Computed values

According to DFT-HSE06, In2CaF4 (No. 139) has a computed VBM–CBM gap of 1.93 eV.

Measurements on SbSeI (Pnma) find a band gap of 1.7 eV (single crystal, indirect). According to QSGW, antimony selenide iodide (No. 62) (geometry: r2SCAN-rVV10) has a computed VBM–CBM gap of 2.41 eV.

At the DD-r²SCANH with spin-orbit coupling level, Tl2GeS4 (P21/c) shows a computed VBM–CBM gap of 2.76 eV.

According to DFT-HSE06, CuLaSe2 (No. 14) has a computed VBM–CBM gap of 1.72 eV.

According to mBEEF, TiMo3SSe7 (Cm) (at 1 GPa) has a computed VBM–CBM gap of 0.00 eV.

At the r²SCAN+rVV10 level, InRbCs2O3 (No. 12) shows a computed VBM–CBM gap of 2.58 eV.

According to DFT-HSE06, Sc2GaAlN4 (I-4) (+3% uniaxial strain along [110]) has a computed VBM–CBM gap of 3.98 eV.

At the DFT-HSE06 level, RbGaS2 (C2/c) shows a computed VBM–CBM gap of 3.85 eV.

At the DFT-r2SCAN level, the TlSe-type In0.5Ga0.5Se (100) surface (d_slab = 12.2 Å) shows a computed VBM–CBM gap of 0.00 eV.

According to DFT-r2SCAN, GaY5Se4 (No. 87) has a computed VBM–CBM gap of 0.00 eV.

At the DFT (LDA) level, Pd2InGa (Fm-3m) (on the lattice of Pd2InAl) shows a computed VBM–CBM gap of 0.00 eV.

As measured, MoSSe (P3m1) has an optical gap of 1.78 eV (film, 1 layer, 0 K, photoluminescence of the neutral exciton). According to GFN1-xTB (tight binding), MoSSe (Pm) (remark: doubtful: it relaxed to a cell whose proportions differ from the given one's by over 8%) has a computed VBM–CBM gap of 0.83 eV.

At the DFT (LDA) level, Al2InYN4 (No. 82) (+4.5% biaxial (001) strain at constant perpendicular cell length) shows a computed VBM–CBM gap of 1.30 eV.

According to RS-DDH, C16H11BrO (P1) has a computed VBM–CBM gap of 4.07 eV.

According to DFT-HSE06, AcRbSe2 (No. 194) (lattice fixed to that of RbAcTe2) has a computed VBM–CBM gap of 2.97 eV.

At the DFT-HSE06 level, ordered CsHg1.5Cd0.5F6 (No. 166) shows a computed VBM–CBM gap of 0.00 eV.

According to DFT-HSE06, the (10-10) surface of Sr6Rh2Ag (P-31m) (12.7 Å film) has a computed VBM–CBM gap of 0.00 eV.

At the MS-B86bl level, Pd3TiSi8 (No. 221) (lattice fixed to that of NiPd3Si8) shows a computed VBM–CBM gap of 0.00 eV.

At the DFT-r2SCAN level, Ti3Mn (Immm) shows a computed VBM–CBM gap of 0.00 eV.

At the DFT-HSE06 level, ordered K0.5Li0.5NH2 (No. 62) shows a computed VBM–CBM gap of 4.14 eV.

According to DD-r²SCANH, ordered Mg0.4Cd0.6Se (No. 119) (+1% biaxial (001) strain at constant perpendicular cell length) has a computed VBM–CBM gap of 2.74 eV.

At the DFT-HSE06 level, the MoNbN (100) surface (No. 129) (d_slab = 10.8 Å) shows a computed VBM–CBM gap of 0.00 eV.

At the DFT-HSE06 level, CuBa2LiSb2 (No. 187) shows a computed VBM–CBM gap of 0.85 eV.

Experiment gives MnO (Fm-3m) a band gap of 3.7 eV. At the DFT-HSE06 level, manganous oxide (No. 36) (remark: doubtful: it relaxed to a cell whose proportions differ from the given one's by over 8%) shows a computed VBM–CBM gap of 1.96 eV.